NbRuGa2 (I-4m2, #119), constrained to the NbRuAl2 lattice by DFT-PBEsol (remark: without LO-TO splitting) -> highest Γ-point phonon frequency 232 cm^-1
Na2CuAlP2 (Ibam, #72) by DFT-r2SCAN (remark: without LO-TO splitting) -> highest Γ-point phonon frequency 431 cm^-1
xenotime yttrium phosphate (I41/amd, #141) by DFT-PBEsol (remark: without LO-TO splitting) -> highest Γ-point phonon frequency 1039 cm^-1 [lab value: highest zone-centre phonon = 1058 cm⁻¹ (Raman)]
fluorite-type lanthanum dihydride (Fm-3m, #225) by SevenNet-0 (machine-learned potential) (remark: without LO-TO splitting) -> highest Γ-point phonon frequency 656 cm^-1